{"compound": "NaCuMgTe2", "space_group": "P3m1", "method": "HSE", "computed band gap [eV]": 1.97}
{"compound": "ZnBeI4", "space_group": "I-4", "system": "temperature: 300, bands: hse06, carriers: holes, doping: 19", "method": "derived from HSE06 and from r2SCAN's bands fitted to HSE06's (with spin-orbit coupling)", "computed band gap with spin-orbit coupling [eV]": 3.96}
{"compound": "gamma TiAl", "system": "external pressure of 6 GPa", "method": "GGA-PBEsol", "volume [Å³ per atom]": 15.1}
{"compound": "half-Heusler ZrPdSn", "method": "r²SCAN", "density [g/cm³]": 8.17, "energy above competing phases [meV/atom]": -165, "cohesive energy [eV/atom]": 5.19, "experiment": "density 8.32 g/cm³ (AgAsMg type, powder, X-ray density)"}
{"compound": "LiCr2Te4", "space_group": "C2/m", "method": "GGA-PBE", "density [g/cm³]": 5.87, "energy above competing phases [meV/atom]": -5, "cohesive energy [eV/atom]": 3.17, "states at Fermi level [per eV per atom]": 0.34}
{"compound": "CoPtAgAl3", "space_group": "P4mm", "system": "same cell size and shape as CoPtNiAl3", "method": "GGA-PBEsol", "mean distance to the nearest neighbour [Å]": 2.487, "mean distance from the Ag site to its 8 nearest neighbours [Å]": 2.647}
{"compound": "Cu2O(SeO3)", "space_group": "R3m", "method": "r²SCAN", "net magnetic moment [μB per atom]": 0.00, "experiment": "Cu2O(SeO3) (P213): net moment 0.143 μB/atom (at 2 K, by SQUID magnetometry, on a single crystal)"}
{"compound": "Rb2Zn3O4", "space_group": "Iba2", "method": "r2SCAN+rVV10", "density [g/cm³]": 5.43, "cohesive energy [eV/atom]": 3.61}